Simulation summary

With r²SCAN, we obtain for BaGe4O9 (P321) a mean Bader charge (Ba) of 1.71 e, a mean Bader charge (Ge) of 2.51 e and a mean Bader charge (O) of -1.31 e.
With r²SCAN, we obtain for tetragonal In2PBi (I-42d) an energy of formation of -0.19 eV/atom.
Calculations on tetragonal RuCrVNb (P4mm) with r²SCAN yield a mean Bader charge (Nb) of 0.74 e, a mean Bader charge (V) of 0.79 e, a mean Bader charge (Cr) of -0.30 e and a mean Bader charge (Ru) of -1.23 e.
Calculations on cubic SnCa6SiNF (F-43m) with PET-MAD-S 1.6 (machine-learned potential) yield a longitudinal speed of sound in a polycrystal of 5.802 km/s, a transverse speed of sound in a polycrystal of 3.633 km/s and an elastic Debye temperature of 421.4 K.
With HSE06 with spin–orbit coupling, we obtain for orthorhombic Ba5P4 (Cmce) a undoped conductivity over relaxation time (a, 900 K) of 0.00013 ×10¹⁸ per Ω m s, a undoped conductivity over relaxation time (b, 900 K) of 0.0012 ×10¹⁸ per Ω m s and a undoped conductivity over relaxation time (c, 900 K) of 0.0018 ×10¹⁸ per Ω m s.
Calculations on hexagonal KPb2C2O6F (P6_3/mmc) with HSE yield a calculated band gap of 4.47 eV. Experimentally, it has a band gap of 3.9 eV (UV-vis absorption edge).
With r2SCAN with HSE06 band edges, we obtain for O vacancy in ZnAl2O4 spinel (Fd-3m) (in the growth that favours it most) (remark: further charges may be stable) a formation energy with Fermi level in mid gap of 2.36 eV.
With GGA-PBEsol, we obtain for tetragonal AgScSr2O4 (P4/mmm) a bulk modulus of 97 GPa.
With r2SCAN+U, we obtain for triclinic Cu2MnP2O8 (P-1) a shear modulus of 39 GPa and a Young's modulus of 102 GPa.
With r2SCAN+rVV10, we obtain for monoclinic InY3Te (P2_1/m) a field gradient Vzz (In) of -12.7 ×10²¹ V/m², a field gradient's asymmetry (In) of 0.88, a quadrupole coupling size (In) of 237 MHz, a highest NQR line (In) of 36.9 MHz, a field gradient Vzz (Te) of 6.81 ×10²¹ V/m² and a field gradient's asymmetry (Te) of 0.61.
With rVV10, we obtain for monoclinic PdGeS4 (C2/m) a lowest optical phonon at the zone centre (negative if imaginary) of 119.6 cm⁻¹.
With r²SCAN, we obtain for trigonal K3NaSe2O8 an energy above hull of 0.0 meV/atom, a cohesive energy of 3.78 eV/atom and a density of 3.20 g/cm³.